First-principles data

At the DFT-PBEsol level, Sn3CO8 (space group C2, No. 5) (remark: doubtful) shows a directionally averaged hole effective mass (harmonic mean) of 3.035 m0.
At the r2SCAN+rVV10 level, ThMn6Sn6 (space group Immm, No. 71) shows a formation enthalpy of -0.19 eV/atom.
According to PBE+D3(BJ), cadmium chloride (CdCl2) (space group R-3m, No. 166) (-1.2% biaxial strain in the (0001) plane) has an E_strain of 1.877 meV atom⁻¹ and an average in-plane stress (tensile positive) of -0.814 GPa.
According to DFT-r2SCAN, ScB3C (space group Cmmm, No. 65) has a D_calc of 3.01 g/cc, a cohesive energy of 6.43 eV/atom and a total DOS at the Fermi energy of 0.21 per eV per atom.
According to DFT-PBEsol, WRu2Al (space group Fm-3m) (on the lattice of NbRu2Al) has a mean nearest-neighbour distance of 2.651 angstrom and a mean bond length between the W site and its 8 nearest neighbours of 2.651 angstrom.
According to r2SCAN+rVV10, elpasolite Cs2KBiF6 has a formation enthalpy of -2.89 eV/atom.
According to DFT-r2SCAN, CsBr2F (space group P4/mmm, No. 123) (+1% biaxial strain in the (001) plane) has an E_strain of 0.447 meV atom⁻¹ and an average in-plane stress (tensile positive) of 0.318 GPa.
At the MACE-MPA-0 (machine-learned potential) level, Pd2GeSi (space group Pmc21, No. 26) shows a formation enthalpy of -0.49 eV/atom.
At the r2SCAN+rVV10 level, La3Bi5Se12 (space group Cm, No. 8) shows a D_calc of 6.51 g/cc, a ΔE vs. competing phases of 75 meV atom⁻¹ and a cohesive energy of 3.98 eV/atom.
At the optB88-vdW level, GaScIn2O6 (space group R3, No. 146) shows a formation enthalpy of -2.44 eV/atom.
At the DFT-PBE level, MoSiAs (space group P4/nmm) (remark: without LO-TO splitting) shows a maximum zone-center phonon frequency (no LO-TO splitting) of 436 1/cm.
At the DFT-PBEsol level, HfWC (space group P3m1, No. 156) (remark: doubtful) shows a phonon-induced electrical resistivity parallel to the basal plane at room temperature of 92.35 μΩ·cm, a c-axis electron-phonon resistivity at room temperature of 85.16 μΩ·cm, an electron-phonon coupling strength λ of 0.207 and an average distance an electron travels between collisions at room temperature of 5.527 nm.
According to rev-vdW-DF2, Sn2SI2 (space group R-3m, No. 166) has a D_calc of 5.19 g/cc and a ΔE vs. competing phases of 36 meV atom⁻¹. In experiments on Sn2SI2 (α, monoclinic), the density is 5.21 g/cm³.
At the PW91 level, GaAl3Sb4 (space group P3m1, No. 156) shows an electron effective mass m* of 0.06 m0.
According to DFT-r2SCAN, Sc6Cu16Al7 (space group Fm-3m, No. 225) has a maximum local moment m_max of 0.06 Bohr magnetons, a magnetic polarization J of 0.03 T, a magnitude of the spin polarisation of the Fermi-level density of states of 4 % and an E(lowest non-FM order) − E(FM) of 7 meV per magnetic atom.
At the DFT-PBEsol level, LiPt2Al (space group P4/mmm, No. 123) shows an electrical resistivity at 300 K of 4.4 μΩ·cm.
According to DFT-PBEsol, NbTi3N4 (space group P4/mmm, No. 123) (on the lattice of HfTi3N4) has a mean nearest-neighbour distance of 2.116 angstrom and a mean bond length between the Nb site and its 6 nearest neighbours of 2.164 angstrom.
At the DFT-PBEsol level, a neutral H interstitial in MoSi2-type Hf2Cu (space group I4/mmm) (under -0.8% of biaxial strain in the (001) plane, 27-atom cell, Cu-rich) shows an E_f of -0.47 eV.
According to DFT-PBE, a Sc_Hf center in rock-salt hafnium nitride (1 in 27) has a DOS near E_F (about ±0.4 eV) of 0.279 states/eV per atom.
According to DFT-r2SCAN, RbK7ZnSn (space group P3m1, No. 156) has a D_calc of 1.41 g/cc, a ΔE vs. competing phases of 33 meV atom⁻¹, a cohesive energy of 1.21 eV/atom and a total DOS at the Fermi energy of 0.60 per eV per atom.
According to DFT-PBEsol, GaY5N6 (space group P-6m2, No. 187) has a directionally averaged hole effective mass (harmonic mean) of 0.297 m0.
According to DFT-PBEsol, BaCa2PN (space group Cc) has a D_calc of 3.69 g/cc.
At the DFT-r2SCAN level, GdAu2Zn (space group Fm-3m, No. 225) shows a D_calc of 12.83 g/cc, a ΔE vs. competing phases of 61 meV atom⁻¹, a cohesive energy of 3.69 eV/atom and a total DOS at the Fermi energy of 0.53 per eV per atom.
According to DFT-r2SCAN, Ni5Sb (space group P-62m) has a formation enthalpy of -0.03 eV/atom.
At the DFT-r2SCAN level, ZrHCl (space group R-3m) shows an energy width ΔE of the transparent range above the lowest plasmon resonance of 0.66 eV, a width of the spectral range with hyperbolic behavior of 0.34 eV, a C*_ab of 4, a CIELAB L* of 61, an a* (redness/greenness) of 3 and a b* color value (+ yellow, − blue) of -2.
According to DFT-PBE, Cs2TlFeF6 (space group Fm-3m) has a formation enthalpy of -2.40 eV/atom.
At the PET-OMat-S+D3(BJ) (machine-learned potential) level, an isolated sheet of In2SeS (space group P3m1, No. 156) (3 layers) shows a cleavage energy E_cl of 0.32 J m-2.
According to r2SCAN+rVV10, KLiMnTe2 (space group I-4m2, No. 119) has a D_calc of 4.09 g/cc and a cohesive energy of 3.23 eV/atom.
According to DFT-PBE, ThAs2O7 (space group C2/c, No. 15) has a magnetization M of 0.00 μB per atom.
At the PET-OMat-S (machine-learned potential) level, HfTaNb2N4 (space group P4mm, No. 99) shows a formation enthalpy of -1.17 eV/atom.
At the PET-OMAD-S (machine-learned potential) level, zinc-blende ZnS (space group F-43m) (-1% biaxial strain in the (001) plane) shows a V/N of 19.1 Å^3/atom. In experiments on unstrained ZnS (F-43m), the volume is 19.84 Å³/atom (diffraction).
According to DD-r2SCANH, LiCaF3 (space group Pm-3m, No. 221) has a computed band gap E_g of 12.44 eV.